Simulation summary

We ran HSE06 hybrid DFT on a defect pair of a Sr atom occupying a La lattice site and a Sr atom occupying a La lattice site in rhombohedral perovskite lanthanum aluminate and found that its spin magnetic moment in the 0 charge state is 0 μ_B and its spin magnetic moment in the -2 charge state is 0 μ_B.
When TaPd (P4/nmm) (-1.6% uniaxial strain along [100]) is calculated with r2SCAN meta-GGA (remark: without LO-TO splitting), the top zone-centre optical mode is 197 1/cm.
When TiNi14Cu (P4/mmm, tetragonal) is calculated with r²SCAN with spin–orbit coupling, the spin magnetization μ₀M is 0.53 T.
When GaSb(001) with a TiSi overlayer is calculated with r²SCAN with HSE06 band edges (remark: this method failed a lab check: a barrier's change between two contacts on one III–V crystal; this method failed a lab check: a barrier's change between two nitrides or other such compounds on Si or Ge), the n-type barrier height is 0.39 eV and the p-type barrier height is 0.15 eV.
We ran r²SCAN with spin–orbit coupling on hole carriers in BaTeS2 (Imm2, orthorhombic) (remark: The undoped crystal's own electrons and holes change the coefficient by 10 μV/K or more up to 10¹⁸ per cm³ at 900 K, and the second set's often at heavier doping and lower temperature too. Those values hang on the gap, and on giving electrons and holes the same relaxation time. r2SCAN usually makes a gap too narrow. HSE06 gives these bands a gap of 1.64 eV) and found that its thermoelectric power (TEP) at 900 K with doping of 1e+18 per cubic centimetre is 592 uV/K, its thermoelectric power (TEP) at 900 K with doping of 1e+19 per cubic centimetre is 438 uV/K, its thermoelectric power (TEP) at 900 K with doping of 1e+20 per cubic centimetre is 251 uV/K and its thermoelectric power (TEP) at 900 K with doping of 1e+21 per cubic centimetre is 117 uV/K.
We ran r2SCAN meta-GGA on ScNbRh6 (Fm-3m, cubic) and found that its formation energy from the elements is -0.62 eV per atom.
When V4AlSn (P4/mmm, tetragonal) is calculated with r2SCAN meta-GGA, the EFG tensor eigenvalue Vzz for Al is -2.29 ×10²¹ V/m², the EFG asymmetry parameter η at the Al site is 0.00, the unsigned quadrupole coupling constant (QCC) of Al is 8.11 MHz, the position of the highest-frequency peak in the aluminum NQR spectrum is 2.43 MHz, the EFG tensor eigenvalue Vzz for Sn is -12.4 ×10²¹ V/m² and the EFG asymmetry parameter η at the Sn site is 0.00.
When Cs2LiScSb2 (Ibam, orthorhombic) is calculated with r²SCAN+rVV10, the unsigned quadrupole coupling constant (QCC) of Li is 0.082 MHz, the position of the highest-frequency peak in the lithium NQR spectrum is 0.043 MHz, the EFG tensor eigenvalue Vzz for Sc is 2.39 ×10²¹ V/m², the EFG asymmetry parameter η at the Sc site is 0.89, the unsigned quadrupole coupling constant (QCC) of Sc is 12.7 MHz and the position of the highest-frequency peak in the scandium NQR spectrum is 2.49 MHz.
We ran r2SCAN meta-GGA on CoSnAs (Pmn21, orthorhombic) and found that its nearest-neighbour Co–As distance is 2.32 angstrom and its nearest-neighbour Co–Sn distance is 2.60 angstrom.
We ran r²SCAN+rVV10 on Sb-121 Mossbauer data on Cs8Sb2Te (Immm, orthorhombic) and found that its Sb isomer shift δ (vs. InSb) is 0.82 mm/s, its quadrupolar coupling constant at the Sb nucleus is 2.36 mm/s, its EFG tensor eigenvalue Vzz for Sb is -5.39 ×10²¹ V/m² and its EFG asymmetry parameter η at the Sb site is 0.04.
When a (001) slab of Al2V2O7 (C2/c, monoclinic) (9.7 Å thick film) is calculated with HISS, the surface electron affinity χ is 4.54 eV.
We ran r²SCAN+rVV10 with HSE06 band edges on a Ni atom occupying a Ga lattice site in Ga2TeS2 (I41md, tetragonal) (in the growth limit that most favours this defect) and found that its E_f(q = +1, EF = E_VBM) is 1.76 eV, its E_f(q = 0, EF = E_VBM) is 1.56 eV, its E_f(q = -1, EF = E_VBM) is 2.38 eV, its E_f(q = -2, EF = E_VBM) is 4.80 eV and its E_f(q = -3, EF = E_VBM) is 7.87 eV.
We ran HSE06 hybrid DFT on Tl3Mn2Cl2F5 (I4/mmm, tetragonal) and found that its calculated lowest direct bandgap is 4.09 eV and its calculated band gap with SOC is 3.80 eV.
We ran r²SCAN+rVV10 on Cs2GaTiS4 (Fddd, orthorhombic) and found that its electron effective mass is 9.90 mₑ.
We ran r²SCAN with spin–orbit coupling on hole carriers in Ga3O3(PO4) (R3m, rhombohedral) and found that its thermoelectric power (TEP) at 300 K with doping of 1e+18 per cubic centimetre is 766 uV/K, its thermoelectric power (TEP) at 300 K with doping of 1e+19 per cubic centimetre is 568 uV/K, its thermoelectric power (TEP) at 300 K with doping of 1e+20 per cubic centimetre is 370 uV/K and its thermoelectric power (TEP) at 300 K with doping of 1e+21 per cubic centimetre is 176 uV/K.
We ran r2SCAN meta-GGA on Ni2PdGa (P4/mmm, tetragonal) and found that its average net Bader charge per Ni atom is -0.01 e, its average net Bader charge per Pd atom is -0.53 e and its average net Bader charge per Ga atom is 0.56 e.
When Au2AlGaO4 (R-3m, rhombohedral) is calculated with GAM, the θD^el is 364.0 K.
We ran r2SCAN meta-GGA on Ti4Mn4H (I4/mmm, tetragonal) and found that its mean atomic volume is 12.9 Å^3/atom.
When bismuth titanate (C2/m, monoclinic) is calculated with r²SCAN with spin–orbit coupling, the VB spin splitting is 0.00 meV, the linear-in-k valence-band spin-splitting parameter is 0.00 eV Å, the CB spin splitting is 0.00 meV and the conduction-band spin-splitting coefficient α is 0.00 eV Å.
When CeAu2Si2 (I4/mmm, tetragonal) is calculated with r2SCAN meta-GGA, the maximum spin moment within an atomic sphere is 0.94 μ_B. Measurements on CeAu2Si2 (I4/mmm) find an ordered moment of 1.29 μB (for Ce, neutron diffraction).
When CaAu2GaAl (P4/nmm, tetragonal) is calculated with r2SCAN meta-GGA, the number of 3p electrons per aluminum atom in filled states is 2.5 and the band center ε_3p − EF of occupied Al states is -3.32 eV.
We ran r²SCAN+rVV10 on Sr6Sb2PS (P21/c, monoclinic) and found that its spin contribution to the total magnetic moment with SOC is 0.98 μB per formula unit.
When CdTe(001) with a La overlayer is calculated with r²SCAN with HSE06 band edges (remark: this method failed a lab check: a barrier's change between two contacts on one III–V crystal; this method failed a lab check: a barrier's change between two nitrides or other such compounds on Si or Ge), the n-type barrier height is -0.21 eV and the p-type barrier height is 1.46 eV.
We ran r2SCAN meta-GGA on Au7Zn2Ga2 (C2/m, monoclinic) and found that its absorptive part of the interband relative permittivity at 3 eV is 8.9 and its absorptive part of the interband relative permittivity at 5 eV is 5.2.
We ran r2SCAN meta-GGA on potassium tetraperoxovanadate (I-42m, tetragonal) and found that its centroid of the K-projected phonon DOS is 125 1/cm, its centroid of the V-projected phonon DOS is 391 1/cm and its centroid of the O-projected phonon DOS is 406 1/cm.
When Ge2TiSnO6 (Fm-3m, cubic) is calculated with DFT (PBEsol), the formation energy from the elements is -1.55 eV per atom.
We ran HSE03 on IrSi (P63/mmc) and found that its calculated energy band gap is 0.00 eV.
When RbCoO2 (P63/mmc, hexagonal) is calculated with PET-OMat-S (machine-learned potential), the min. optical phonon freq. at Γ (imag. as negative) is 71.72 1/cm.
We ran r²SCAN+rVV10 on C5H6AgClN4O6 (P-1, triclinic) and found that its E_above_hull is 538 meV/atom, its crystal binding energy relative to isolated atoms is 4.31 eV per atom and its mass per unit volume is 2.51 g/cc.
When Te53Si27As20 glass is calculated with r²SCAN+rVV10 (remark: a learned potential made the glass; this method failed its lab check; its conductivities tend to be low), the thermal conductivity (Allen-Feldman, 100 K) is 0.106 W/m-K, the thermal conductivity (Allen-Feldman, 150 K) is 0.112 W/m-K, the thermal conductivity (Allen-Feldman, 200 K) is 0.114 W/m-K, the thermal conductivity (Allen-Feldman, 250 K) is 0.116 W/m-K, the thermal conductivity (Allen-Feldman, 400 K) is 0.118 W/m-K and the thermal conductivity (Allen-Feldman, 500 K) is 0.118 W/m-K.
When CoPd (R-3m, rhombohedral) (under an applied pressure of 9 GPa) is calculated with DFT (PBEsol), the net magnetic moment μ is 1.04 Bohr magnetons per atom. Experiment gives CoPd (alloy, Fm-3m) at ambient pressure a saturation moment per atom of 1.165 μB (magnetic induction).
When AuSiF6 (P-1) is calculated with r²SCAN+rVV10, the centroid of the Au-projected phonon DOS is 104 1/cm, the centroid of the Si-projected phonon DOS is 547 1/cm and the centroid of the F-projected phonon DOS is 361 1/cm.